Calculated properties

With r2SCAN+rVV10, we obtain for BiZnO2Br (P4mm) a density of 6.84 g/cm³, an energy above competing phases of 53 meV/atom and a cohesive energy of 3.64 eV/atom.
Calculations on La3ZrAs5 (P63/mcm) with PBE yield a net moment of 0.00 μB per atom.
In the lab, AgI (P63mc) at ambient pressure shows a band gap of 2.8 eV. With PBE0, we obtain for β-AgI (P63mc) (under 2 GPa pressure) a calculated band gap of 2.72 eV.
With r²SCAN, we obtain for Na3VO4 (I-42m) a calculated widest gap near the Fermi level of 4.321 eV and a calculated gap between filled and empty levels of 4.321 eV.
Calculations on BaPdP (P-6m2) with r²SCAN yield a net moment of 0.00 μB per atom.
With r2SCAN+rVV10, we obtain for TiNF (P4/nmm) an energy of formation of -2.54 eV per atom.
With GFN1-xTB (tight binding), we obtain for Cu4Br3Cl (P-43m) a volume of 23.5 Å³ per atom.
Calculations on LiTaOsSn (F-43m) with r²SCAN yield a calculated least direct gap of 1.76 eV.
Experimentally, NaPF6 (cubic, Fm-3m) has a density of 2.505 g/cm³. With r²SCAN, we obtain for NaPF6 (R3) a density of 2.81 g/cm³, an energy above competing phases of -124 meV/atom and a cohesive energy of 4.17 eV/atom.
As measured, SnAs (Fm-3m) has a Debye temperature of 235 K (calorimetric). With PET-OMAD-S (machine-learned potential), we obtain for rock-salt SnAs (Fm-3m) a longitudinal speed of sound in a polycrystal of 3.962 km/s, a transverse speed of sound in a polycrystal of 2.062 km/s and an elastic Debye temperature of 240.6 K.
Calculations on Li7Sn (Fm-3m) with r²SCAN (remark: the magnetic order is undecided) yield a largest atomic moment of 0.09 μB, a magnetisation of 0.00 T and a size of the spin polarisation at Fermi level of 0.0 %.
With HSE06, we obtain for LiCaBi (Pnma) a net moment of 0.00 μB per atom.
Calculations on In2AlPSb2 (I-4m2) with PBEsol yield a density of 4.969 g/cm³, a mean distance to the nearest neighbour of 2.628 Å, a lattice constant a of 4.369 Å, a lattice constant c of 18.59 Å and a mean distance from the Al site to its 4 nearest neighbours of 2.662 Å.
With HSE06, we obtain for CsGaB2O5 (C2) a calculated band gap of 6.31 eV.
Measurements on KF (Fm-3m) find a band gap of 10.8 eV. Calculations on KF (Fm-3m) with HSE06@PBE yield a calculated band gap of 8.44 eV.
With a study of an altermagnet's splitting in HSE06 (with r2SCAN+U's k-mesh correction), we obtain for NaFeF3 (Pnma) a mean altermagnetic splitting in HSE06 of 0.002 eV.
Calculations on GaAl3O6 (Cm) (-1% uniaxial strain along [100]) with PBE yield a hole mass (harmonic mean over directions) of 3.550 m_e, an energy relative to the unstrained cell of 0.604 meV/atom and a uniaxial stress, positive in tension of -1.728 GPa.
With PBEsol, we obtain for CuGeP2 (I-42d) an elastic constant C33 of 124.6 GPa, an elastic constant C44 of 29.35 GPa and a Poisson's ratio (Hill average) of 0.405.
In the lab, CdS (P63mc) shows a thermal conductivity of 20 W/(m K) (283 K, handbook value). With PET-OMat-S (machine-learned potential), we obtain for zinc-blende CdS (F-43m) a mean lattice thermal conductivity at 300 K of 17.52 W/(m K) and a mean lattice thermal conductivity at 300 K with a single isotope of each element of 18.42 W/(m K).
Calculations on Sc2CuGa8 (P4/mmm) with r²SCAN yield a calculated band gap of 0.00 eV.
With B3LYP-D3(BJ) energies with OrbMol vibrations in transition-state theory and a hole-coating simulation, we obtain for SiMe(C(C(F)(F)F)(C(F)(F)F)C(F)(F)F)Cl2, 300 °C a log10 of the slower surface's coated share of -4.54.
With r²SCAN, we obtain for NbVB3 (Cmcm) a net moment of 0.00 μB per atom.
Calculations on RbCdVSe4 (I-4) with HSE06 yield a calculated band gap of 1.81 eV.
With LAK, we obtain for BeHgS2 (R3m) a calculated band gap of 1.36 eV.
Experimentally, CdAl2S4 (I-4) has a band gap of 4.2 eV (tetragonal, approximate). Calculations on defect chalcopyrite CdAl2S4 with DD-RSH-CAM with spin-orbit coupling yield a calculated band gap of 4.77 eV.
Calculations on ordered Sc0.5Al0.5N (P-4m2) with PET-OMat-S (machine-learned potential) yield a mean lattice thermal conductivity at 300 K of 87.51 W/(m K), a lattice thermal conductivity across the c axis at 300 K of 99.39 W/(m K), a lattice thermal conductivity along the c axis at 300 K of 63.75 W/(m K) and a mean lattice thermal conductivity at 300 K with a single isotope of each element of 87.58 W/(m K).
Calculations on colquiriite-type LiCaVF6 (element: Li) with r²SCAN yield a calculated band gap with all the Li removed of 0.82 eV.
When Zr2Cu (I4/mmm) is measured, the formation enthalpy is -32.85 kJ/mol, or -0.1135 eV/atom (high-temperature calorimetry). Calculations on Zr2Cu (I4/mcm) (no spin) with r²SCAN yield an energy of formation of -0.11 eV per atom.
Experimentally, LiHSO4 (P21/c) has a density of 2.123 g/cm³ (given as specific gravity). With r2SCAN+rVV10, we obtain for LiHSO4 (P21/c) a density of 2.28 g/cm³, an energy above competing phases of -5 meV/atom and a cohesive energy of 4.30 eV/atom.
With r²SCAN, we obtain for ordered Hf1.5Ti0.5Ni (Fd-3m) a net moment of 0.00 μB per atom.
Calculations on NiRhBi6 (Pmc21) with r2SCAN+rVV10 yield a spin polarisation of the current, negative for the minority spin of 0.0 %, a root-mean-square Fermi velocity of 5.55 10⁵ m/s, a lowest plasma frequency of any direction of 2.62 eV, a resistivity times mean free path of 25.3 10⁻¹⁶ Ω m², a resistivity times mean free path, along the best axis of 16.4 10⁻¹⁶ Ω m² and a resistivity times mean free path, along the worst axis of 38.7 10⁻¹⁶ Ω m².
With PBEsol, we obtain for W2Ag (I4/mmm) a density of states within about 0.2 eV of the Fermi level of 0.603 states/eV per atom, a Drude plasma energy (mean over directions) of 6.841 eV, a Drude plasma energy (in the basal plane) of 7.623 eV, a Drude plasma energy (along c) of 4.915 eV, a resistivity times mean free path, ρλ (mean over directions) of 7.938 10⁻¹⁶ Ω m² and a resistivity times mean free path, ρλ (in the basal plane) of 6.734 10⁻¹⁶ Ω m².